Computed values

Compound & Symmetry & Case & Functional & Remark & Result & measured \\
\hline
Co₄Zr₄Ge₇ & I4/mmm, No. 139 & - & DFT (r2SCAN) & - & mean atoms-in-molecules (AIM) basin volume for Zr 14.4 Å3; mean atoms-in-molecules (AIM) basin volume for Co 12.1 Å3; mean atoms-in-molecules (AIM) basin volume for Ge 17.3 Å3 & - \\
film of K₂Se₃(110) (Cmc2₁) on AgScSe₂(0001) (P-3m1), coincidence cell 2 & - & - & r²SCAN+rVV10 & - & work of separation (WoS) 0.766 J/m^2; minimum distance across the interface d_min 2.53 Å; interface dipole (ID) -0.753 eV & - \\
TcPb₂F₈ & C2/m, No. 12 & - & DFT (r2SCAN) & - & hole effective mass along a 21 m0; b-axis hole effective mass 37 m0 & - \\
In₂GeS₄ & Pnma, No. 62 & point defect As_Ge & r²SCAN with HSE06 band edges & - & trap level E_t − E_v (0/+1) 1.16 eV; trap depth E_c − E_t (0/+1) 0.14 eV & - \\
SrSnO₃ (strontium stannate) & Imma, No. 74 & +3.6% strain along the [010] axis, no transverse cell relaxation & hybrid DFT (HSE06) & - & calculated bandgap energy 3.06 eV & unstrained SrSnO3 (Pnma): band gap = 3.93 eV \\
yttrium orthoaluminate perovskite & - & +2.4% strain along the [100] axis, no transverse cell relaxation & DFT (PBEsol) & - & wavenumber of the lowest-lying optical phonon at the Brillouin zone centre (negative if imaginary) 125.2 cm-1; one-third of the trace of the high-frequency dielectric tensor 4.149; static refractive index n(0) averaged over directions 2.037 & unstrained YAlO3 (Pnma): refractive index = 1.95 (298 K, Ce-activated); unstrained YAlO3 (orthorhombic distorted perovskite (Pbnm), Pnma): electronic permittivity = 3.7 (single crystal, along c, 300 K, spectroscopic ellipsometry) \\
DyPN₂ & Pmmn, No. 59 & - & DFT (r2SCAN) & - & electric field gradient V_zz at P 14.7 ×10²¹ V/m²; η_Q(P) 0.63; electric field gradient V_zz at N -3.47 ×10²¹ V/m²; η_Q(N) 0.81; modulus of the nitrogen nuclear quadrupole coupling e²Qq/h 1.71 MHz; position of the highest-frequency peak in the nitrogen NQR spectrum 1.63 MHz & - \\
NiCr5S8 & P2/m & at 300 K & DFT (r2SCAN) & metallic, and in good metals electrons carry most of the heat; the lattice part leaves out scattering by electrons, so may be too high & grain-interior phonon thermal conductivity parallel to a at 100 nm grain size 3.3 W/mK; b-axis κ_ph within one 100 nm crystallite 5.3 W/mK; κ_L along c in a single 100 nm grain 2.4 W/mK & - \\
IrMnCeO₆ & P-31c, No. 163 & - & r²SCAN+U & - & net spin moment 0.22 Bohr magnetons per atom & - \\
VMnP & Pnma & - & DFT (r2SCAN) & - & crystal density 6.34 g/cm^3; formation energy with respect to competing phases -39 meV atom⁻¹; atomization energy per atom 4.51 eV per atom; N(E_F) 0.60 per eV per atom & - \\
Pbam PbZrO3(001) on Pnma Sb2S3(100) & - & - & r²SCAN+rVV10 & - & work of separation (WoS) 0.43 J/m^2; minimum distance across the interface d_min 2.08 Å; interface dipole (ID) -0.27 eV & - \\
SnZrAg₂Y₂S₈ & C2/m, No. 12 & - & DFT (r2SCAN) & - & calculated direct gap E_g,dir 0.287 eV & - \\
Ru₃Ta₂Mg & P4/mmm, No. 123 & - & DFT (r2SCAN) & - & Fermi-level density of states g(E_F) in the presence of SOC 0.17 per eV per atom; E_coh with spin-orbit coupling 6.33 eV per atom & - \\
film of GaSe(0001) (P-6m2) on TlSbTe₂(0001) (R-3m) & - & - & r²SCAN+rVV10 & - & work of separation (WoS) 0.18 J/m^2; minimum distance across the interface d_min 3.41 Å; interface dipole (ID) 0.05 eV & - \\
GaPt₄Cr₃ & Cmmm, No. 65 & - & DFT (r2SCAN) & - & elastic shear modulus 97 GPa; Young's modulus 250 GPa & - \\
Bi₂Mg₂Ca & P-3m1, No. 164 & point defect Caᵢ & r²SCAN+rVV10 with HSE06 band edges & further charges may be stable & trap level E_t − E_v (+1/+2) 1.10 eV; trap depth E_c − E_t (+1/+2) 0.02 eV; trap level E_t − E_v (0/+1) 1.11 eV; trap depth E_c − E_t (0/+1) 0.01 eV & - \\